{"compound": "Ta2N", "space_group": "P-3m1", "method": "DFT-r2SCAN", "volume [Å³ per atom]": 13}
{"compound": "rhombohedral Sb2TeS2", "space_group": "R3m", "method": "HSE06 + SOC", "undoped thermopower S at 600 K with relaxation time inversely proportional to the DOS [μV/K]": -454, "undoped thermopower S at 900 K with relaxation time inversely proportional to the DOS [μV/K]": -334}
{"compound": "monoclinic Ta2WMo8", "space_group": "C2/m", "method": "DFT-r2SCAN", "mean Bader effective charge Q_B of Ta [e]": 0.47, "mean Bader effective charge Q_B of W [e]": -0.14, "mean Bader effective charge Q_B of Mo [e]": -0.10}
{"compound": "SrAg", "space_group": "Cmcm", "method": "DFT-r2SCAN", "R(450 nm) [%]": 61, "R(550 nm) [%]": 59, "R(633 nm) [%]": 65, "R(650 nm) [%]": 65}
{"compound": "vacancy-ordered double perovskite rubidium hexabromotitanate(IV)", "system": "(110) surface, 2 Br termination above Rb2TiBr2", "method": "r2SCAN+rVV10", "scalar surface stress ½ Tr f (positive if tensile) [N/m]": 0.0}
{"compound": "orthorhombic Fr2SiAs2", "space_group": "Ibam", "method": "r2SCAN+rVV10", "average volume of francium atoms by Bader partitioning [Å^3]": 44.7, "average volume of silicon atoms by Bader partitioning [Å^3]": 13.9, "average volume of arsenic atoms by Bader partitioning [Å^3]": 39.5}
{"compound": "L12 Fe3Ga", "space_group": "Pm-3m", "system": "-1% biaxial strain in the (001) plane", "experiment": "unstrained Fe3Ga (Pm-3m): volume = 12.45 Å³/atom (diffraction)", "method": "PET-OMat-S (machine-learned potential)", "volume [Å³ per atom]": 12}
{"compound": "orthorhombic TiP2O6S", "space_group": "Fdd2", "method": "DFT-HSE06", "theoretical direct gap E_g^dir [eV]": 3.38}
{"compound": "orthorhombic YZrPd2", "space_group": "Amm2", "method": "DFT-r2SCAN", "Drude plasma frequency [eV]": 3.75, "rms Fermi velocity ⟨v_F²⟩^(1/2) [×10⁵ m/s]": 4.09, "ρ_0λ product [×10⁻¹⁶ Ω m²]": 15.2, "lowest plasma frequency ω_p [eV]": 3.60, "maximum plasma frequency [eV]": 3.90, "product of bulk resistivity and mean free path (ρ_0λ) along the optimal axis [×10⁻¹⁶ Ω m²]": 14.1}
{"compound": "Zr4GaPN2", "space_group": "P-6m2", "method": "DFT-r2SCAN", "formation energy from the elements [eV/atom]": -1.4}
{"compound": "usovite-type Ba2CaCuV2F14", "method": "r2SCAN+U shifted to the HSE06 gap", "refractive index (589 nm, 44° from c)": 1.56, "index of refraction at 42° to the a-axis for a wavelength of 589 nm": 1.59, "index of refraction along b at a wavelength of 589 nm": 1.60}
{"compound": "rhombohedral Sc3GaO6", "space_group": "R-3", "system": "(14-50) surface, O termination above Sc3O5", "method": "DFT-r2SCAN", "surface formation energy [J/m2]": 1.7}